Calculated properties

formula	space group	case	functional	remark	result	expt.
Pd(AsF6)2	P-1	-	r2SCAN + SOC	The undoped crystal's own electrons and holes change the coefficient by 10 μV/K or more up to 10¹⁹ per cm³ at 600 K and up to 10²⁰ at 900 K, and the second set's often at heavier doping and lower temperature too. Those values, of which some even have their sign reversed, hang on the gap, and on giving electrons and holes the same relaxation time. r2SCAN usually makes a gap too narrow. HSE06 gives these bands a gap of 2.97 eV; The holes are so heavy that they may hop rather than move in bands, which the calculation assumes	undoped Seebeck coefficient (best conducting, 600 K) -796 μV/K; undoped Seebeck coefficient (best conducting, 900 K) -560 μV/K; undoped Seebeck coefficient (second, 600 K) 429 μV/K; undoped Seebeck coefficient (second, 900 K) 325 μV/K; undoped Seebeck coefficient (third, 600 K) -534 μV/K; undoped Seebeck coefficient (third, 900 K) -344 μV/K	-
lithium tantalum niobium oxide (Li2TaNbO6)	R3	Ta vacancy defect, in the growth that favours it most	r2SCAN with HSE06 band edges	-	formation energy with Fermi level at valence band top (charge +3) 2.88 eV; formation energy with Fermi level at valence band top (charge +2) 3.43 eV; formation energy with Fermi level at valence band top (charge 0) 6.30 eV; formation energy with Fermi level at valence band top (charge -1) 8.77 eV; formation energy with Fermi level at valence band top (charge -2) 11.47 eV; formation energy with Fermi level at valence band top (charge -3) 14.25 eV	-
InAsS4	I-4	-	LDA	doubtful	hole mass (harmonic mean over directions) 0.446 m_e	-
Ba2Ag3PdZn4 intermetallic	C222	-	r2SCAN+SOC	doubtful: it includes the strain energy of another functional's geometry	formation energy -0.28 eV/atom	-
tetragonal ZrO2	-	n-type carriers	HSE06 + SOC	-	Seebeck coefficient at 900 K (doping 1e+18 per cm³) -654 μV/K; Seebeck coefficient at 900 K (doping 1e+19 per cm³) -457 μV/K; Seebeck coefficient at 900 K (doping 1e+20 per cm³) -268 μV/K; Seebeck coefficient at 900 K (doping 1e+21 per cm³) -145 μV/K	-
OsO2	P42/mnm	-	MACE-MPA-0 (a learned potential that was trained on PBE), at its own relaxed structure and not DFT's	-	volume 10.9 Å³/atom	volume 10.75 Å³/atom (diffraction)
wurtzite AlP	-	+1.6% biaxial strain in the (0001) plane	AM05	-	energy relative to the unstrained cell 6.000 meV/atom; mean in-plane stress, positive in tension 2.878 GPa	-
FeNi3Pt intermetallic	P-1	-	r2SCAN	-	mean Bader basin volume (Fe) 10.2 Å³; mean Bader basin volume (Ni) 10.8 Å³; mean Bader basin volume (Pt) 16.9 Å³	-
SrYIr4 intermetallic	F-43m	-	r2SCAN	-	permittivity at 633 nm (ε1) -15; permittivity at 633 nm (ε2) 36	-
CuIn2S3I	Cm	-	an optimally tuned hybrid (PBE-based)	-	tuned share of exact exchange at short range 27.8 %; spread of the Wannier function that it's tuned on 0.62 Å²	-
Au2Bi on SiGe(001)	-	-	r2SCAN with HSE06 band edges	this method failed its lab check	electron barrier 0.77 eV	-
Cd3Zn3S2Se4	P3m1	+0.8% uniaxial strain along [1-100]	HSE06	-	mean transverse strain -0.251 %	-
InO	Pbca	-	r2SCAN	-	density 5.56 g/cm³; energy above competing phases 93 meV/atom; cohesive energy 4.07 eV/atom	-
stibnite Sb2S3	Pnma	substitutional Te impurity at the Sb site, site 4c at 0.03 0.25 0.17	r2SCAN+rVV10 with HSE06 band edges	-	emission width at 300 K (electron capture at charge 0) 0.38 eV	-
SrIrCu	Imma	-	r2SCAN	-	absorption of a small sphere in water (400 to 700 nm) 18 μm²/μm³; absorption of a small sphere in water (700 to 1350 nm) 4.4 μm²/μm³	-
Sm4O4Se3	Amm2	at 600 K	r2SCAN	-	median speed (heat carriers along the best direction) 1.6 km/s; median lifetime (heat carriers along the best direction) 3.3 ps	-
ZnCr2Se2S2	F-43m	-	r2SCAN	-	magnetic moment 0.00 μB/atom	-
KMnGa2(PO4)3·2H2O	C2/c	-	r2SCAN+U	-	electrons per atom (filled shells, Ga 4p) 0.8; band centre from the valence band top (filled shells, Ga 4p) -6.33 eV; electrons per atom (filled shells, H 1s) 0.4; band centre from the valence band top (filled shells, H 1s) -7.91 eV; electrons per atom (filled shells, P 3p) 1.1; band centre from the valence band top (filled shells, P 3p) -6.24 eV	-
LaPt4Zn intermetallic	F-43m	-	r2SCAN	-	unscreened plasma energy of free electrons 3.96 eV; lowest plasmon 10.81 eV; sunlight absorbed by an opaque piece 43 %; daylight through a 10 nm film 19 %; mean interband ε2 from 800 to 2500 nm 35	-
BaPdSe2O6	C2/c	-	DD-RSH-CAM	-	calculated band gap 5.52 eV	band gap 2.15 eV (powder, diffuse reflectance absorption edge)
La2O2Se	P-3m1	at 1 GPa	PBEsol	-	lowest optical phonon at the zone centre (negative if imaginary) 106.0 cm⁻¹; mean lattice thermal conductivity at 300 K 11.83 W/(m K); lattice thermal conductivity across the c axis at 300 K 12.51 W/(m K); lattice thermal conductivity along the c axis at 300 K 10.47 W/(m K); mean lattice thermal conductivity at 300 K with a single isotope of each element 12.09 W/(m K)	-
magnesium mercury oxide (Mg3HgO4)	Cmmm	Mg vacancy defect, site 4f at 0.25 0.25 0.5, in equilibrium with the phases into which the crystal would decompose	r2SCAN with HSE06 band edges	further charges may be stable	formation energy with Fermi level at valence band top (charge -1) 1.73 eV; formation energy with Fermi level at valence band top (charge -2) 2.39 eV	-
Y2PtGa intermetallic	P21/m	-	r2SCAN	-	permittivity at 633 nm (ε1) -5.4; permittivity at 633 nm (ε2) 15	-
LiZnP(110) contacted by ZrPtGe(100)	-	-	r2SCAN+rVV10 with HSE06 band edges	this method failed a lab check: a barrier's change between two metals on one substrate	electron barrier 0.954 eV; hole barrier 0.898 eV	-